{"formula": "Ca2Mn12As7", "sg": "P-6", "xc": "r²SCAN", "net magnetic moment μ [μ_B/atom]": 0.00}
{"formula": "Ni10SnMn", "sg": "C2/m, monoclinic", "xc": "LDA", "net magnetic moment μ [μ_B/atom]": 0.57}
{"formula": "chromium sesquioxide (Cr2O3)", "sg": "Immm, orthorhombic", "xc": "r2SCAN+U", "net magnetic moment μ [μ_B/atom]": 0.00}
{"formula": "Pt3CoO6", "sg": "P2_1/m, monoclinic", "xc": "r²SCAN", "net magnetic moment μ [μ_B/atom]": 0.00}
{"formula": "ScZnSe", "sg": "P4/nmm, tetragonal", "xc": "r²SCAN", "net magnetic moment μ [μ_B/atom]": 0.00}
{"formula": "ordered FeAl0.5Ga1.5", "sg": "C2, monoclinic", "xc": "r²SCAN", "net magnetic moment μ [μ_B/atom]": 0.57}
{"formula": "NpCuCeS4", "sg": "P2_1/m, monoclinic", "xc": "r²SCAN", "net magnetic moment μ [μ_B/atom]": 0.00}
{"formula": "Sr2MnNbO6", "sg": "I4/m", "xc": "AM05", "net magnetic moment μ [μ_B/atom]": 0.40}
{"formula": "WTi2", "sg": "I4/mmm, tetragonal", "xc": "r²SCAN", "net magnetic moment μ [μ_B/atom]": 0.35}
{"formula": "Rh2CoSb", "sg": "I4/mmm", "xc": "HSE06", "net magnetic moment μ [μ_B/atom]": 0.61, "measured": "saturation moment per atom 0.65 μB (tetragonal D0_22 Heusler, single crystal, 2 K, magnetometry)"}
{"formula": "ScTi2W", "sg": "P4/mmm", "xc": "r²SCAN", "net magnetic moment μ [μ_B/atom]": 0.39}
{"formula": "CrGeSbO6", "sg": "P4_2nm, tetragonal", "xc": "r2SCAN+U", "net magnetic moment μ [μ_B/atom]": 0.00}
{"formula": "PtCa2SrBa", "sg": "P4/mmm, tetragonal", "xc": "r²SCAN", "net magnetic moment μ [μ_B/atom]": 0.12}
{"formula": "Au2Al3Si5", "sg": "Cmcm", "xc": "r²SCAN", "net magnetic moment μ [μ_B/atom]": 0.00}
{"formula": "RuCo8", "sg": "I4/mmm", "xc": "HSE06", "remark": "doubtful: the cell isn't fully relaxed", "net magnetic moment μ [μ_B/atom]": 1.94}
{"formula": "CdCu2Ce2", "sg": "Immm, orthorhombic", "xc": "PBEsol+SOC", "net magnetic moment μ [μ_B/atom]": 0.29}
{"formula": "Co3ZrHf2", "sg": "Cmmm, orthorhombic", "xc": "r²SCAN", "net magnetic moment μ [μ_B/atom]": 0.49}
{"formula": "Cr3NaO8", "sg": "P2_1/c, monoclinic", "xc": "r2SCAN+U", "net magnetic moment μ [μ_B/atom]": 0.00}
{"formula": "Co2HfGa", "sg": "P4/mmm", "xc": "r²SCAN", "net magnetic moment μ [μ_B/atom]": 0.26, "measured": "Co2HfGa (Fm-3m): saturation moment per atom 0.15 μB"}
{"formula": "FeTaSi", "sg": "Pnma, orthorhombic", "xc": "r²SCAN", "net magnetic moment μ [μ_B/atom]": 0.00}
{"formula": "ZnRu3Zr8", "sg": "P4/mmm, tetragonal", "xc": "r²SCAN", "net magnetic moment μ [μ_B/atom]": 0.00}
{"formula": "VHgSbI6", "sg": "P312, trigonal", "xc": "r2SCAN+U+rVV10", "net magnetic moment μ [μ_B/atom]": 0.29}
{"formula": "Cu10BaP4", "sg": "C2/m, monoclinic", "xc": "GGA-PBEsol", "net magnetic moment μ [μ_B/atom]": 0.00}
{"formula": "rhombohedral lanthanum aluminium oxide", "xc": "r2SCAN+rVV10", "net magnetic moment μ [μ_B/atom]": 0.00}